Simulation summary

Formula & Space group & Case & Functional & Remark & Result & lab value \\
\hline
BiInS3 & Pnma & - & r2SCAN+rVV10 & - & vibrational free energy (50 K) 32 meV/atom; vibrational free energy (100 K) 27 meV/atom; vibrational free energy (200 K) 7 meV/atom; vibrational free energy (298 K) -24 meV/atom; vibrational free energy (600 K) -162 meV/atom; vibrational free energy (1000 K) -404 meV/atom & - \\
In2SeS & P3m1, trigonal & electrons as charge carriers & r2SCAN + SOC & The undoped crystal's own electrons and holes change the coefficient by 10 μV/K or more up to 10¹⁸ per cm³ at 900 K, and the second set's often at heavier doping and lower temperature too. Those values hang on the gap, and on giving electrons and holes the same relaxation time. r2SCAN usually makes a gap too narrow. HSE06 gives these bands a gap of 1.04 eV & Seebeck coefficient at 600 K (doping 1e+18 per cm³) -408 μV/K; Seebeck coefficient at 600 K (doping 1e+19 per cm³) -225 μV/K; Seebeck coefficient at 600 K (doping 1e+20 per cm³) -129 μV/K & - \\
Ta6VFe(100) slab & I4/mmm, tetragonal & 8.9 Å film & GAM & - & work function 4.50 eV & - \\
Ga8P2As3Sb3 & Pm, monoclinic & neutral missing Ga atom (VGa) (site 4 of 8), 32-atom cell, from the pure elements & hybrid DFT (HSE06) & doubtful: it includes the strain energy of another functional's geometry & formation energy 3.44 eV & - \\
YMn2GeC & Cmcm, orthorhombic & - & DFT (r2SCAN) & - & magnetic moment 0.00 μB/atom & - \\
YSb on AlGaAs2(001) & - & - & DFT (r2SCAN) & - & interface energy 0.49 J/m² & - \\
CuInO3 & R3m, rhombohedral & - & DFT (r2SCAN) & - & resistivity times mean free path along worst axis 37.2 ×10⁻¹⁶ Ω m² & - \\
KNaZn2Sb2 & P-3m1, trigonal & - & PET-OMAD-S+D3(BJ) (machine-learned potential) & - & lowest optical phonon at the zone centre (negative if imaginary) 38.47 cm⁻¹; mean lattice thermal conductivity at 300 K 1.396 W/(m K); lattice thermal conductivity across the c axis at 300 K 1.864 W/(m K); lattice thermal conductivity along the c axis at 300 K 0.458 W/(m K); mean lattice thermal conductivity at 300 K with a single isotope of each element 1.403 W/(m K) & - \\
ScTe (scandium monotelluride) & P6_3/mmc, hexagonal & - & PBEsol + SOC & - & phonon energy below which half of the resistivity at 77 K lies 11 meV & - \\
MnAu5Al & P4/mmm & - & HSE12 & - & theoretical band gap 0.00 eV & - \\
Sr2SnS3 & C2/c, monoclinic & - & r2SCAN+rVV10 & - & electron effective mass 0.38 m_e & - \\
AuSn2 & Pnnm & - & hybrid DFT (HSE06) & - & volume 25.3 Å³/atom & AuSn2 (Pbca): volume 23.72 Å³/atom (diffraction) \\